First-principles data

When the (11-20) surface of Na4CdAs2 [R-3m] (12.8 Å film) is calculated with PBEsol, the surface formation energy is 0.38 J m⁻².
When Na2TlAlO4 [I-4] is calculated with r²SCAN shifted to the HSE06 gap, the n_⊥c (λ = 589 nm) is 1.87 and the real part of the refractive index for E ∥ c at 589 nm is 1.89.
We ran r²SCAN with HSE06 band edges on an oxygen vacancy in InBi3O6 [R-3] (18f site at (0.06, 0.2, 0.39), most favorable growth conditions for the defect) (remark: further charges may be stable) and found that its E_f(q = +2, E_F = E_VBM) is -2.60 eV, its E_f(q = +1, E_F = E_VBM) is -0.39 eV and its E_f(q = 0, E_F = E_VBM) is 1.37 eV.
We ran r2SCAN on NbFr2F6 [C2/m] and found that its electron effective mass m* is 46.00 m_e.
We ran r2SCAN on FeNiAl2 [Fm-3m] and found that its calculated band-gap energy is 0.00 eV.
We ran r²SCAN+SOC on Ga3AlCa [I-4m2] and found that its mean atomic volume is 19.8 Å^3/atom.
We ran r2SCAN on Ga2InSr2 [C2/m] (remark: metallic, and in good metals electrons carry most of the heat) and found that its B/G is 1.47, its v_l is 3.85 km/s, its transverse speed of sound is 2.30 km/s, its mean sound velocity v_m is 2.54 km/s, its characteristic Debye temperature Θ is 249 K and its minimum lattice thermal conductivity κ_min is 0.51 W/(m·K).
When Bi2La4AsP [P2/m] is calculated with r²SCAN+rVV10, the Bader volume averaged over La sites is 23.9 Å^3, the Bader volume averaged over Bi sites is 44.8 Å^3, the Bader volume averaged over As sites is 36.9 Å^3 and the Bader volume averaged over P sites is 35.3 Å^3.
When OsDy2B6 [Pbam] is calculated with r2SCAN, the nearest-neighbour spacing d(B–B) is 1.72 angstrom, the Os–B nearest-neighbor distance is 2.34 angstrom and the Dy–B nearest-neighbor distance is 2.60 angstrom.
We ran r²SCAN+rVV10 on non-crystalline Ge0.24Si0.26Te0.26Se0.24 (remark: a learned potential made the glass) and found that its mean Born charge of Ge is 1.32 e, its mean Born charge of Se is -1.65 e, its mean Born charge of Si is 1.54 e and its mean Born charge of Te is -1.25 e.
We ran r²SCAN+rVV10 on Bi2OSe2 [Cmc2_1] (at 300 kelvin) and found that its median heat-carrier speed in the most thermally conductive direction is 1.3 km/s and its median heat-carrier lifetime in the most thermally conductive direction is 5.8 ps.
When AuPd4Mn [Cmmm] is calculated with r2SCAN, the density of states at the Fermi level is 0.59 per eV per atom.
We ran r2SCAN on BaMgS2O8 [R-3] and found that its mass-specific isochoric heat capacity at 298 K is 0.552 J/g·K.
We ran r²SCAN+rVV10 on AmAgKTe3 [Cmcm] and found that its density of states at the Fermi level is 0.51 per eV per atom.
When NpSr2CsO5 [Immm] is calculated with r2SCAN, the mean atomic volume is 18.3 Å^3/atom.
When C8H8Br2 [P2_1/c] is calculated with r²SCAN+rVV10, the mean atomic volume is 11.1 Å^3/atom. In experiments on it, the volume is 12.01 Å³/atom (297 K, diffraction).
When Cr2ZnBaO8 [R-3] is calculated with r2SCAN, the oxygen 2p occupation number per atom is 4.8 and the occupied O 2p band center relative to the valence band maximum is -2.15 eV.
We ran HSE06 on FrNbF6 [P42/mcm] and found that its calculated direct gap E_g^dir is 7.60 eV, its calculated band gap including spin-orbit coupling is 7.03 eV and its calculated smallest same-k valence-to-conduction gap with SOC is 7.05 eV.
We ran r2SCAN on thallium in contact with β-Ga2O3(100) and found that its interfacial energy per unit area (γ_int) is 0.89 J m⁻².
When alpha-VO4Te is calculated with r²SCAN+U, the magnetic polarization J is 0.15 T.
We ran r2SCAN on AlMnCr2V [R3m] and found that its bulk modulus K is 109 GPa.
When MnCuRbTe2 [I-4m2] is calculated with HSE06, the calculated band-gap energy is 1.68 eV.
When AuPd2Ca [P4/mmm] is calculated with r2SCAN, the EFG V_zz (Ca) is 0.23 ×10²¹ V/m², the EFG asymmetry parameter η at the Ca site is 0.00, the Ca quadrupolar coupling magnitude is 0.226 MHz, the highest-frequency Ca NQR line is 0.049 MHz, the EFG V_zz (Pd) is -8.88 ×10²¹ V/m² and the EFG asymmetry parameter η at the Pd site is 0.02.
We ran r²SCAN+rVV10 on InCeBa3S6 [R-3c] and found that its barium 5p occupation number per atom is 6.0, its occupied Ba 5p band center relative to the valence band maximum is -13.52 eV, its cerium 5d occupation number per atom is 1.8, its cerium 4f occupation number per atom is 1.2, its occupied Ce 4f band center relative to the valence band maximum is -0.34 eV and its indium 5s occupation number per atom is 0.9.